First-principles data

Crystal & Space group & System & Theory & Volume per atom [A^3/atom] & experiment \\
\hline
Ba2UPuO6 & I4/m & - & r2SCAN+U & 17 & - \\
BaFe4O7Y & P2_1 & - & r2SCAN+U & 14 & - \\
Ca9F14O2 & P-3 & - & r2SCAN meta-GGA & 15 & - \\
Ga3ScY & Cmcm & - & r2SCAN meta-GGA & 21 & - \\
Co3Ga2Al2 & R-3m & - & PET-OMat-S (machine-learned potential) & 13 & - \\
AgLa2NaSe4 & P2/m & - & r2SCAN+rVV10 & 27 & - \\
ZnSiO3 & Ibam & -2% uniaxial strain along [001] & DFT (PBEsol) & 14 & unstrained ZnSiO3 (C2/c): volume 11.05 Å³/atom (diffraction) \\
Br4LiNaSr & Cm & pressurized to 1 GPa & r2SCAN meta-GGA & 30 & - \\
CuIrS2 & P2/m & - & r2SCAN meta-GGA & 17 & - \\
Ga2OY6 & P2_1/c & - & r2SCAN meta-GGA & 25 & - \\
Ge2LaPdZn & I-4m2 & - & AM05 & 19 & - \\
Zr27O49 & P3m1 & -0.8% biaxial strain in the (11-20) plane & DFT (PBEsol) & 11 & - \\
NiV2O6 (nickel metavanadate) & P2_1/c & - & r2SCAN meta-GGA & 10 & NiV2O6 (P-1): volume 10.88 Å³/atom (diffraction) \\
F5LiU & I4_1/a & - & r2SCAN+U & 13 & volume 12.83 Å³/atom (100 K, diffraction) \\
Zr6Ge2N & P-31m & - & DFT-LDA & 19 & - \\
CoNi2Ti & P4/mmm & - & mBEEF & 11 & - \\